Simulation summary

## SrAl2 (space group Imma)
r²SCAN results
mass density: 3.12 g cm⁻³
E_hull (compound itself excluded from the hull): -9 meV atom⁻¹
cohesive energy E_c: 3.29 eV per atom
N(E_F): 0.17 per eV per atom
lab value: density = 3.12 g/cm³ (orthorhombic)

## GaCsCl4 (space group Pmn21)
optB86b-vdW results
E_form: -1.68 eV per atom

## Sn5Ba (space group P6/mmm)
DFT-LDA results
volume per atom: 30.2 Å^3/atom

## wurtzite InN (space group P63mc), -0.8% biaxial strain in the (0001) plane
GGA-PBE results
energy relative to the unstrained structure: 1.517 meV atom⁻¹
mean in-plane stress (negative in compression): -1.900 GPa

## Cu
GGA-PBEsol results
electronic density of states near the Fermi level (within about 0.2 eV): 0.299 states/eV per atom
mean Fermi velocity ⟨v_F⟩: 10.85 10⁵ m/s
isotropically averaged Drude plasma energy: 9.067 eV
orientationally averaged ρλ figure of merit: 6.526 10⁻¹⁶ Ω m²
lab value: plasma energy = 8.7 eV (Drude fit with constant interband permittivity)

## zinc-blende BP (space group F-43m)
r²SCAN results
directional harmonic mean hole mass ⟨1/m_h*⟩⁻¹: 0.259 mₑ

## Os3Ta (space group Pm-3m)
r²SCAN results
mass density: 20.94 g cm⁻³
cohesive energy E_c: 8.23 eV per atom
N(E_F): 0.97 per eV per atom

## InMg2 (space group Pnma)
GGA-PBEsol results
E_form: -0.11 eV per atom

## L21 GaMnCo2
r²SCAN results
bulk modulus B_0: 194 GPa

## UO6S (space group P42/m), temperature: 300
self-consistent phonons (a learned potential corrected by r²SCAN, on DFT's structure as the potential relaxed it when warm) results
lowest static mode wavenumber in the superlattice at 300 K from SCPH using an r2SCAN-corrected machine-learned force field: 9 1/cm
lowest static phonon frequency among unit-cell-doubling modes at 300 K from SCPH using an r²SCAN-corrected interatomic potential: 9 1/cm
lowest static optical phonon frequency at Γ (SCPH, r²SCAN-corrected potential, 300 K): 48 1/cm
SCPH static frequency of the lowest Γ-point optical mode (if polar) at 300 K with an r2SCAN-corrected MLIP: 48 1/cm
anharmonicity measure σ including zero-point motion at 300 K from SCPH with an r2SCAN-corrected potential: 0.24
volume at 300 K from SCPH with an r2SCAN-corrected machine-learned potential: 15.92 Å^3/atom
lab value: UO6S (P21/c): volume = 15.08 Å³/atom (diffraction)

## AlGaCu2S4 (space group I-4)
DD-r²SCANH with spin-orbit coupling results
calculated E_g: 2.84 eV

## Al4AsBi3 (space group P-4m2)
GGA-PBEsol results
volume per atom: 29.5 Å^3/atom

## Ru4Re3Lu12 (space group P-6)
r²SCAN results
E_form: -0.29 eV per atom

## calcite-type AlBO3
Slack's formula on r²SCAN's elastic constants results
Slack-model lattice thermal conductivity κ_L at 300 K: 50.5 W/m-K

## Mg3BPb (space group Pm-3m)
r²SCAN results
electronic density of states near the Fermi level (within about 0.2 eV): 0.481 states/eV per atom

## AuMnGe (space group P4/nmm)
r²SCAN results
mass density: 10.19 g cm⁻³
cohesive energy E_c: 3.53 eV per atom
N(E_F): 0.284 per eV per atom